{"formula": "VCo3", "sg": "P6_3/mmc, hexagonal", "xc": "r2SCAN", "hull distance [meV/atom]": 35, "cohesive energy (E_coh) [eV per atom]": 4.76, "D(E_F) [per eV per atom]": 0.73, "γ_band [mJ/(mol K²)]": 6.88, "crystallographic density D_x [g/cc]": 8.71}
{"formula": "amorphous Ta0.39Ti0.33Zr0.28O2.195", "xc": "r2SCAN+rVV10", "remark": "a learned potential made the glass", "vibrational entropy at 300 K [k_B per atom]": 2.26, "ZPVE [meV/atom]": 72.2}
{"formula": "MoCoNi", "sg": "P3m1, trigonal", "case": "(11-20) face, film thickness 5.2 Å", "xc": "PBEsol+DMFT", "electronic specific-heat coefficient γ [mJ/(mol K²)]": 20.898}
{"formula": "Sr2Rh3Pt", "sg": "R-3m, rhombohedral", "xc": "r2SCAN", "hull distance [meV/atom]": 0.0, "cohesive energy (E_coh) [eV per atom]": 4.75, "D(E_F) [per eV per atom]": 0.76, "γ_band [mJ/(mol K²)]": 10.80, "crystallographic density D_x [g/cc]": 9.82, "formation energy E_f calculated with spin–orbit coupling (SOC) [eV per atom]": -0.472}
{"formula": "Mn7Al12", "sg": "P-1, triclinic", "xc": "r2SCAN", "hull distance [meV/atom]": 57, "cohesive energy (E_coh) [eV per atom]": 3.68, "D(E_F) [per eV per atom]": 0.47, "γ_band [mJ/(mol K²)]": 20.9, "crystallographic density D_x [g/cc]": 4.26}
{"formula": "Zr2Ti3Sn4", "sg": "P2_1/c, monoclinic", "xc": "r2SCAN", "hull distance [meV/atom]": 0.0, "cohesive energy (E_coh) [eV per atom]": 4.78, "D(E_F) [per eV per atom]": 0.70, "γ_band [mJ/(mol K²)]": 14.94, "crystallographic density D_x [g/cc]": 7.16, "formation energy E_f calculated with spin–orbit coupling (SOC) [eV per atom]": -0.508}
{"formula": "Pb2PdCl6", "sg": "P2_1/c, monoclinic", "xc": "r2SCAN+rVV10", "constant-volume heat capacity at 50 K [J/(mol K)]": 97.2, "constant-volume heat capacity at 100 K [J/(mol K)]": 159.3, "constant-volume heat capacity at 200 K [J/(mol K)]": 201.6, "constant-volume heat capacity at 298 K [J/(mol K)]": 213.3, "constant-volume heat capacity at 600 K [J/(mol K)]": 221.4, "constant-volume heat capacity at 1000 K [J/(mol K)]": 223.2}
{"formula": "Pd5Ag2Bi", "sg": "I4/mmm, tetragonal", "xc": "PBEsol+DMFT", "electronic specific-heat coefficient γ [mJ/(mol K²)]": 7.880}
{"formula": "Ti4V2O9", "sg": "Cc, monoclinic", "xc": "r2SCAN+U", "constant-volume heat capacity at 50 K [J/(mol K)]": 20, "constant-volume heat capacity at 100 K [J/(mol K)]": 88, "constant-volume heat capacity at 200 K [J/(mol K)]": 218, "constant-volume heat capacity at 298 K [J/(mol K)]": 284, "constant-volume heat capacity at 600 K [J/(mol K)]": 348, "constant-volume heat capacity at 1000 K [J/(mol K)]": 364}
{"formula": "CaAl", "sg": "Cmcm, orthorhombic", "xc": "r2SCAN", "hull distance [meV/atom]": 31, "cohesive energy (E_coh) [eV per atom]": 3.10, "D(E_F) [per eV per atom]": 0.44, "γ_band [mJ/(mol K²)]": 2.10, "crystallographic density D_x [g/cc]": 2.03}
{"formula": "TiPt5Be4", "sg": "P4/mmm, tetragonal", "xc": "r2SCAN", "hull distance [meV/atom]": 0.0, "cohesive energy (E_coh) [eV per atom]": 5.67, "D(E_F) [per eV per atom]": 0.22, "γ_band [mJ/(mol K²)]": 5.1, "crystallographic density D_x [g/cc]": 14.54, "formation energy E_f calculated with spin–orbit coupling (SOC) [eV per atom]": -0.827}
{"formula": "TaAl", "sg": "P-6m2, hexagonal", "expt.": "TaAl (phase not stated): linear thermal expansion coefficient = 11.43 10⁻⁶/K", "xc": "LDA", "wavenumber of the lowest-lying optical phonon at the Brillouin zone centre (negative if imaginary) [cm⁻¹]": 173.7, "isotropically averaged linear thermal expansion coefficient (TEC) at 300 K [×10⁻⁶ K⁻¹]": 6.754, "linear thermal expansion coefficient perpendicular to the c axis at 300 K [×10⁻⁶ K⁻¹]": 7.110, "linear thermal expansion coefficient parallel to the c axis at 300 K [×10⁻⁶ K⁻¹]": 6.041, "thermodynamic Grüneisen parameter γ_th at 300 K": 1.469, "molar heat capacity at constant pressure and 300 K [J/(mol K)]": 46.92}
{"formula": "Ba2NCl", "sg": "R-3m, rhombohedral", "xc": "PBEsol", "entropy S at T = 298.15 K [J/(mol K)]": 162.48}
{"formula": "HfZr2N3", "sg": "P-3m1, trigonal", "xc": "r2SCAN", "hull distance [meV/atom]": 40, "cohesive energy (E_coh) [eV per atom]": 7.28, "D(E_F) [per eV per atom]": 0.32, "γ_band [mJ/(mol K²)]": 4.50, "crystallographic density D_x [g/cc]": 9.36, "formation energy E_f calculated with spin–orbit coupling (SOC) [eV per atom]": -1.923}
{"formula": "rock-salt ZrN", "expt.": "heat capacity = 40.4 J/(mol K) (298 K)", "xc": "r2SCAN, harmonic, at constant volume", "C_V(298 K) from r2SCAN harmonic phonons [J/(mol K)]": 39.8}
{"formula": "Be2SeS", "sg": "P-4m2, tetragonal", "xc": "harmonic phonons in HSE06 (as a correction to r2SCAN's)", "vibrational contribution to the entropy at T = 298 K at the HSE06 level [J/(mol K)]": 71.6, "harmonic vibrational specific heat C_v at T = 298 K calculated with HSE06 [J/(mol K)]": 75.2, "first phononic band gap edge ratio ω_top/ω_bottom from HSE06 (1 when there is no gap)": 1.46, "maximum HSE06 phonon frequency at Γ (no NAC) [cm⁻¹]": 643, "largest imaginary phonon frequency (HSE06, given as negative, 0 if none) [cm⁻¹]": 0, "lowest zone-center optical phonon frequency (HSE06, imaginary shown as negative) [cm⁻¹]": 194}